First-principles data

cubic Zn₂TiO₄ (Fd3̄m, no. 227) / DFT-r2SCAN / shear modulus: 63.9 GPa / Young's modulus: 172 GPa / Poisson ratio: 0.35 / density: 5.37 g/cm³ / hydrostatic bulk modulus: 185 GPa / universal anisotropy index: 0.43; vs expt.: density 5.295 g/cm³ (spinel, X-ray density); Zn2TiO4 (alloy, Fd-3m): bulk modulus 162 GPa (synchrotron XRD in a diamond-anvil cell)
orthorhombic Ta₄Mo₃Pt (Pmmm, no. 47) / DFT-r2SCAN / calculated band gap with spin-orbit coupling: 0.00 eV
SrLaSi3 (Cmcm) / DFT-r2SCAN / plasma frequency: 3.00 eV / rms Fermi velocity: 4.17 ×10⁵ m/s / resistivity times mean free path: 24.4 ×10⁻¹⁶ Ω m² / lowest plasma frequency: 1.99 eV / highest plasma frequency: 4.03 eV / resistivity times mean free path along best axis: 14.3 ×10⁻¹⁶ Ω m²
trigonal Li₄P₂S₆ (P3̄m1, no. 164), S vacancy, Wyck. 6i, x/a = 0.44, y/b = 0.56, z/c = 0.75 / DFT-HSE06 / transition level above valence band (+2/+1): 0.24 eV / transition level below conduction band (+2/+1): 3.48 eV / transition level above valence band (+1/0): 0.53 eV / transition level below conduction band (+1/0): 3.19 eV
tetragonal RbAl(NH₂)₄ (P4/n, no. 85) / r2SCAN+rVV10 / electron density of states mass: 0.43 m_e / effective density of conduction states at 300 K: 7e+18 per cm³ / distance to the next conduction band: 1.55 eV / hole mass: 6.1 m_e / hole density of states mass: 12 m_e / effective density of valence states at 300 K: 1e+21 per cm³
orthorhombic Cr₂GeN (Cmcm, no. 63) / DFT-r2SCAN / field gradient Vzz (Cr): 1.12 ×10²¹ V/m² / field gradient's asymmetry (Cr): 0.09 / quadrupole coupling size (Cr): 4.05 MHz / highest NQR line (Cr): 2.03 MHz / field gradient Vzz (Ge): -15.8 ×10²¹ V/m² / field gradient's asymmetry (Ge): 0.23
cubic ordered In₀.₂₅Al₀.₇₅As (P4̄3m, no. 215) / BEEF-vdW / volume: 25.1 Å³ per atom
orthorhombic K₂CrO₄ (001) surface (Pnma, no. 62), top layer K, then 2 O, from the bulk band edges / DFT-HSE06 / surface electron affinity: 2.03 eV
RbBa2ReO6 (P21/c) / DFT-r2SCAN / mean Bader charge (Rb): 0.84 e / mean Bader charge (Ba): 1.62 e / mean Bader charge (Re): 3.12 e / mean Bader charge (O): -1.20 e
tungstenite (WS₂) (P6₃/mmc, no. 194), S on the W site / r2SCAN+rVV10 with HSE06 band edges / transition level above valence band (0/-1): 0.86 eV / transition level below conduction band (0/-1): 0.80 eV / transition level above valence band (-1/-2): 1.56 eV / transition level below conduction band (-1/-2): 0.10 eV
tetragonal K₂O (P4₂/mnm, no. 136) / DFT-HSE06 / calculated band gap: 1.84 eV
monoclinic C₅H₅F₃N₂O₃ (P2₁/c, no. 14) / r2SCAN+rVV10 shifted to the HSE06 gap / refractive index at long wavelengths: 1.64 / electronic permittivity: 2.69 / refractive index at 589 nm: 1.67 / birefringence at long wavelengths: 0.282 / birefringence at 589 nm: 0.313 / Abbe number: 26
monoclinic Nb₂Se₂S (P2₁/m, no. 11) / DFT-r2SCAN / formation energy: -1.10 eV per atom
Ag2SiAs2 (I-42d), (110) surface, 14.4 Å film / DFT-HSE06 / surface energy: 0.45 J/m²
orthorhombic La₃Ga₂Al₉ (Immm, no. 71) / DFT-r2SCAN / interband ε2 (0.5 eV): 94 / interband ε2 (0.75 eV): 71 / interband ε2 (1 eV): 56 / interband ε2 (1.25 eV): 42 / interband ε2 (1.5 eV): 34 / interband ε2 (2 eV): 29
TbOsGa3 (Pm-3m) / DFT-r2SCAN / bulk modulus: 133 GPa
monoclinic LaYFe₂CSi₂ (Cm, no. 8) / DFT-PBEsol / formation energy: -0.69 eV per atom
RhPd2Pt8 (C2/m) / DFT-r2SCAN / field gradient Vzz (Rh): -1.12 ×10²¹ V/m² / field gradient's asymmetry (Rh): 0.55 / field gradient Vzz (Pd): -0.57 ×10²¹ V/m² / quadrupole coupling size (Pd): 9.03 MHz / highest NQR line (Pd): 2.67 MHz
triclinic C₁₂H₂₀Cl₂PdS₂ (P1̄, no. 2) / r2SCAN+rVV10 / electron mass (at 6° from the normal to the ac plane): 1.1 m_e / electron mass (at 3° from a): 5.1 m_e
TiNi2Cu (I4/mmm) / DFT-r2SCAN / mean Bader charge (Ti): 1.44 e / mean Bader charge (Ni): -0.54 e / mean Bader charge (Cu): -0.36 e
monoclinic Ca₃Ir₂Sn₄ (C2/m, no. 12) / DFT-r2SCAN / colour CIELAB (L*): 73 / colour CIELAB (a*): 2 / colour CIELAB (b*): -1 / colour CIELAB (C*): 2
cubic MgCo₂O₄ (Fd3̄m, no. 227), temperature: 300 / r2SCAN+U+rVV10 / lattice thermal conductivity along c at 300 K by the Boltzmann equation in r2SCAN+U: 70.02 W/(m K)
R3m GeTe(112̄0) covered by Fm3̄m NiO(100) / r2SCAN+rVV10 / work of separation: 0.68 J/m² / shortest distance across: 2.83 Å / interface dipole: 0.13 eV
tetragonal Ta₂RuPdSn₂ (I4̄2d, no. 122) / r2SCAN shifted to the HSE06 gap / calculated onset above band gap: 0.66 eV / onset of direct absorption at 10 per μm: 2.09 eV / direct absorption at 589 nm: 12 per μm / efficiency of an ideal solar cell 0.5 μm thick by direct absorption: 15.4 %